First-principles data

[DFT-HSE06] C2H10AlB5N2O10 in Pc, (100) surface, ending in H over OH2, from the bulk band edges: surface electron affinity = 0.07 eV
[PET-OMat-S (machine-learned potential)] Cr3Si in Pm-3n, -1.2% biaxial strain in the (110) plane: volume = 11.3 Å³ per atom [observed: unstrained Cr3Si (Pm-3n): volume 11.81 Å³/atom (diffraction)]
[r2SCAN+rVV10, for its lowest face] La4SnTe3 in I4/mmm: E_surf = 0.64 J/m², WF = 2.98 eV
[r2SCAN+rVV10 with HSE06 band edges] hexagonal BeO(11-20) on a rhombohedral RbNdS2(10-14) substrate (remark: 4f levels left out): hole barrier from the film into the substrate = -2.41 eV, electron barrier from the substrate into the film = 4.11 eV
[DFT-PBEsol] Ca2ScTaO6 in P4/mmm: lowest zone-center optical phonon frequency (negative if imaginary) = -222.7 cm⁻¹, one-third of the trace of the high-frequency dielectric tensor = 4.860, directionally averaged long-wavelength refractive index = 2.205, double refraction (ne − no) = 0.008
[r2SCAN+U] MgTiVO4 in Imma: max. atomic moment = 1.54 μ_B, magnetization = 0.46 T, FM stabilisation energy against the most favourable competing order = 1 meV per magnetic atom
[DFT-r2SCAN] Lu2AsTe in R-3m: net spin moment = 0.00 μB/atom
[DFT-r2SCAN] La2CoIr4P3 in P-4m2: incompressibility = 187 GPa
[DFT-r2SCAN] BaSrBiSbO6 in R3: Ba-site Vzz = 6.80 ×10²¹ V/m², asymmetry parameter of the electric field gradient at Ba = 0.00, absolute value of eQV_zz/h at the barium nucleus = 38.8 MHz, highest Ba NQR frequency = 19.4 MHz, Sr-site Vzz = 4.57 ×10²¹ V/m², asymmetry parameter of the electric field gradient at Sr = 0.00
[r2SCAN+rVV10] linarite (PbCu(SO4)(OH)2): effective electron mass in the b direction = 1.4 m0, effective electron mass at 2° to the a direction = 3.8 m0, electron effective mass at 2° from the normal to the ab plane = 19 m0
[DFT-r2SCAN] TiRh4Zn2Al in P4/mmm: G = 99.4 GPa, E = 258 GPa, ν = 0.30, crystallographic density Dx = 9.49 g/cm3, bulk modulus (K) = 210 GPa, Ranganathan–Ostoja-Starzewski anisotropy index = 0.09
[r2SCAN + spin-orbit coupling] PN2H in P212121, holes: S (900 K, doping 1e+18 cm⁻³) = 702 uV/K, S (900 K, doping 1e+19 cm⁻³) = 504 uV/K, S (900 K, doping 1e+20 cm⁻³) = 309 uV/K, S (900 K, doping 1e+21 cm⁻³) = 143 uV/K
[DFT-r2SCAN] Hf3Zn in Pm-3m: 5d orbital population per Hf atom (occupied states) = 3.3, EF-referenced center of mass of the occupied Hf 5d partial DOS = -1.55 eV, 3d orbital population per Zn atom (occupied states) = 9.9, EF-referenced center of mass of the occupied Zn 3d partial DOS = -6.87 eV
[r2SCAN+rVV10] CaSeO3·6H2O in R3: c-axis hole effective mass = 10 m0
[DFT-r2SCAN] Y2Ni3Rh in R-3m: real dielectric function ε1(633 nm) = -1.4, imaginary relative permittivity (2nk) at 633 nm = 26
[DFT-r2SCAN] Li4GaRuO6 in C2: mean atomic spin moment of ruthenium including its induced spin density = 3 μ_B
[r2SCAN+rVV10] BiInSeS2 in P21/m: G = 20.1 GPa, E = 50.8 GPa, ν = 0.27, crystallographic density Dx = 5.93 g/cm3, bulk modulus (K) = 34.2 GPa, Ranganathan–Ostoja-Starzewski anisotropy index = 1.2
[r2SCAN+U] ScIn2CrO6 in R3: E above hull = 54 meV per atom, crystallographic density Dx = 6.03 g/cm3
[r2SCAN+U] LaMn4O(BO3)3 (010) surface in Cm, terminated by O over B: occupied surface-state level above the bulk VBM = 0.46 eV, energy of the lowest unoccupied surface state below the CBM = 0.46 eV, isotropic surface stress f (tensile positive) = -1.5 N/m
[r2SCAN shifted to the HSE06 gap] CaPdO3 in Cmcm: refractive index n (λ → ∞) = 2.64, clamped-ion dielectric permittivity ε(∞) = 6.99, refractive index at 589 nm = 2.89, optical birefringence (λ → ∞) = 0.233, optical anisotropy Δn (589 nm) = 0.300, energy at which direct absorption first reaches 1 per micrometre = 2.80 eV
[rev-vdW-DF2] Nb3In in Pm-3n, V substituting for In, 25% V: electronic density of states near the Fermi level (within about 0.4 eV) = 1.084 states/eV per atom
[DFT-r2SCAN] LaMoN3 in R3c: excess energy of the non-polar reference phase over the polar crystal = 77.8 meV per atom
[r2SCAN+rVV10] Ag4CuCl5 in R3m: VB1–VB2 splitting = 0.00 eV
[DD-RSH-CAM] Ba4Hf3O10 in I4/mmm, O vacancy, site 4e at 0 0 0.07 (remark: further charges may be stable): double donor level (2+/+) above Ev = 4.09 eV, double donor level (2+/+) below Ec = 2.34 eV, donor level (+/0) above Ev = 5.08 eV, donor level (+/0) below Ec = 1.36 eV
[r2SCAN+rVV10 shifted to the HSE06 gap] RbPrSeS in R3m (remark: 4f levels left out): energy at which direct absorption first reaches 1 per micrometre = 3.33 eV, calculated absorption onset energy minus bandgap = 0.52 eV, energy at which direct absorption first reaches 10 per micrometre = 3.46 eV, direct absorption coefficient at 589 nm = 0.00 per μm, ideal PCE at 0.5 μm absorber thickness (direct transitions only) = 1.7 %
[DFT-r2SCAN] FeInF6 in R-3 (remark: not the ground state): crystallographic density Dx = 4.346 g/cm3, average distance from each atom to its closest neighbor = 1.952 Å, c-axis length = 13.99 Å
[DFT-r2SCAN] LaCuMgFeO6 (010) surface in Pc, terminated by O over O and La, from the bulk band edges: surface ionisation energy = 5.66 eV
[DFT-r2SCAN] Y3Co2Si4 in C2/m: elastic tensor component C44 = 71.4 GPa, elastic tensor component C55 = 57.4 GPa, elastic tensor component C66 = 97.7 GPa, elastic tensor component C15 = 13.5 GPa, elastic tensor component C25 = 7.9 GPa, elastic tensor component C35 = -12.5 GPa
[r2SCAN+rVV10] cubic CaTe(100) on top of monoclinic Al2O3(100): ideal work of separation (W_sep) = 0.322 J/m², smallest cross-interface atomic separation = 2.84 Å, interface dipole = 0.297 eV
[DD-RSH-CAM] ordered Ba0.25Sr0.75F2 in Pm-3m, antisite strontium on the barium sublattice: donor level (+/0) above Ev = 2.94 eV, donor level (+/0) below Ec = 9.54 eV
[r2SCAN+U] Li2AlMoO4 in R-3m: volume = 8.5 Å³ per atom
[r2SCAN+rVV10] Hg3GeS2F6 in P-3m1: VB1–VB2 splitting = 0.00 eV